Simulation summary

* Mn2SiO4 (space group I-4): r²SCAN mean atomic volume 13.1 Å^3/atom [measured: Mn2SiO4 (Pnma): volume 11.62 Å³/atom (diffraction)]
* TmCd3 (space group Cmcm): r²SCAN ΔEf -0.30 eV per atom
* B1 TaC, at 12 GPa: r²SCAN λ 0.864, electronic MFP λe (T = 300 K) 4.353 nm [measured: TaC (Fm-3m) at ambient pressure: electron–phonon coupling constant 0.62]
* HfTa4W (space group P4/mmm): r2SCAN+rVV10 net magnetic moment μ 0.00 μB/atom
* Fe2B2O5 (space group P-1): r2SCAN+rVV10 ρ 3.99 g/cm^3, E_hull (compound itself excluded from the hull) 79 meV per atom, atomization energy per atom 6.10 eV per atom
* Dy2ReOsB4 (space group Pmn21): PBE bulk modulus 207 GPa
* Na2ZnSnO4 (space group P2/m): r²SCAN electronic dielectric constant 3.45, lowest zone-centre optical mode frequency 117 1/cm, highest zone-centre vibrational frequency including the LO shift 630 1/cm, wavenumber of the lowest infrared-active vibration 117 1/cm, birefringence in the static limit 0.83
* SrPbBr4 (space group I41/amd): r2SCAN+rVV10 ρ 5.18 g/cm^3, E_hull (compound itself excluded from the hull) 32 meV per atom, atomization energy per atom 3.54 eV per atom
* Tc2FeBe3 (space group P63/mmc): r²SCAN ρ 7.50 g/cm^3, atomization energy per atom 5.03 eV per atom, D(EF) 0.45 per eV per atom
* c-BP: TPSS calculated direct gap Eg,dir 3.536 eV [measured: BP (F-43m): smallest direct gap 4.25 eV (film, photo- and electroreflectance)]
* CsSbO2 (space group Pma2): r2SCAN+rVV10 ΔEf -1.64 eV per atom
* 3R beta-CuSCN (space group R3m): r2SCANh calculated smallest direct gap 3.51 eV, ρ 2.94 g/cm^3, E_hull (compound itself excluded from the hull) 271 meV per atom [measured: CuSCN (phase not stated): density 2.84 g/cm³; CuSCN (rhombohedral beta-CuSCN, R3m): smallest direct gap 3.84 eV (film, UV-vis absorption)]
* NaCl-type SnAs, at 3 GPa: r²SCAN (remark: without LO-TO splitting) maximum zone-center phonon frequency (no LO-TO splitting) 100 1/cm
* LiAgBr2 (space group I-42d): DD-RSH-CAM with spin-orbit coupling calculated band gap 5.48 eV
* KAgSb2S4 (space group C2), (100) surface plane, 13.6 Å film: r2SCANh surface ionisation energy 5.35 eV
* K4PbF6 (space group R-3c), compare: mixture: PBE DFT-PBE energy gap Eg 4.69 eV